Mn<sub>6</sub>Ge [C2/m, no. 12] | r2SCAN | V/N: 14.1 Å^3/atom
Ca<sub>3</sub>TaO<sub>6</sub> [C2/m, no. 12] | AM05 | V/N: 13.6 Å^3/atom
Ru<sub>2</sub>Sn<sub>3</sub> [I-42m, no. 121] | r2SCAN | V/N: 23.3 Å^3/atom [measured: Ru2Sn3 (P-4c2): volume = 18.88 Å³/atom (diffraction)]
K<sub>2</sub>NbBrCl<sub>6</sub> [P1, no. 1] | r2SCAN+rVV10 | V/N: 33.5 Å^3/atom
Ba4Zr3O10 [I4/mmm] | r2SCAN | V/N: 15.7 Å^3/atom
ZnCd2 [Fm-3m] | AM05 | V/N: 21.3 Å^3/atom
Sr<sub>3</sub>MgAg<sub>2</sub> [P4/mmm, no. 123] | r2SCAN+SOC | V/N: 31.9 Å^3/atom
Mg<sub>3</sub>CuO<sub>4</sub> [Pm-3m, no. 221] | r2SCAN | V/N: 9.2 Å^3/atom
Au5Cu [P4/mmm] | PET-OMAD-S (machine-learned potential) | V/N: 16.0 Å^3/atom
β-manganese dioxide [P4<sub>2</sub>/mnm, no. 136] | r2SCAN+U | V/N: 9.2 Å^3/atom [measured: volume = 9.30 Å³/atom (diffraction)]
Sn<sub>5</sub>Ge<sub>2</sub>Si<sub>3</sub> [R3m, no. 160], pressure: 1 GPa | HSE06 | V/N: 27.4 Å^3/atom
PtZn<sub>8</sub> [I4/mmm, no. 139] | PBEsol | V/N: 13.8 Å^3/atom
Y<sub>2</sub>As [Cmcm, no. 63] | r2SCAN+rVV10 | V/N: 25.5 Å^3/atom
Ba<sub>2</sub>La<sub>2</sub>Cu<sub>2</sub>Ti<sub>2</sub>O<sub>11</sub> [P4/mmm, no. 123] | r2SCAN | V/N: 12.9 Å^3/atom
In<sub>2</sub>Al<sub>4</sub>P<sub>3</sub>As<sub>3</sub> [P3m1, no. 156], biaxially strained by +2% in the (0001) plane | HSE06 | V/N: 24.1 Å^3/atom
Zn4SSe3 [P3m1], -1% biaxial strain in the (0001) plane | r2SCAN+SOC | V/N: 21.6 Å^3/atom
Cu<sub>2</sub>HgSnS<sub>4</sub> [I-42m, no. 121], -4.5% strain applied along the [100] axis | PET-OMAD-S (machine-learned potential) | V/N: 20.6 Å^3/atom
ζ-Cu<sub>10</sub>Sn<sub>3</sub> [P6<sub>3</sub>/m, no. 176] | r2SCAN | V/N: 13.9 Å^3/atom [measured: volume = 14.02 Å³/atom (diffraction)]
Ga<sub>2</sub>SbOCl<sub>7</sub> [P2<sub>1</sub>/m, no. 11] | r2SCAN+rVV10 | V/N: 26.5 Å^3/atom
Y<sub>2</sub>Ta<sub>4</sub>In<sub>3</sub>C<sub>3</sub> [C2/c, no. 15] | r2SCAN | V/N: 17.3 Å^3/atom
La2PdZnSb2O2 [P-4m2, no. 115] | r2SCAN | V/N: 21.2 Å^3/atom
Cr<sub>5</sub>S<sub>8</sub> [C2/m, no. 12] | r2SCAN | V/N: 19.7 Å^3/atom
CsSrBiBr<sub>6</sub> [P312, no. 149] | r2SCAN+rVV10 | V/N: 42.4 Å^3/atom
C<sub>26</sub>H<sub>40</sub>O<sub>2</sub> [P-1, no. 2] | r2SCAN+rVV10 | V/N: 7.8 Å^3/atom
AgScS<sub>2</sub> [P3m1, no. 156] | PET-OMat-S (machine-learned potential) | V/N: 21.1 Å^3/atom
TiIn<sub>2</sub>AlO<sub>6</sub> [R3, no. 146], biaxially strained by +2% in the (0001) plane | MACE-MPA-0 (machine-learned potential) | V/N: 11.4 Å^3/atom